First-principles data

Formula, Space group, expt., Method, Volume at 300 K with vibrations by HSE06 [Å³ per atom], "Share of the positive part of the expansion at 300 K that modes with a negative Grüneisen parameter cancel, by HSE06 [%]"
ε-tantalum(III) nitride, "P-62m, No. 189", volume 11.34 Å³/atom (diffraction), first-order quasi-harmonic phonons in HSE06 (with r2SCAN's k-mesh correction), 11.33, 0.00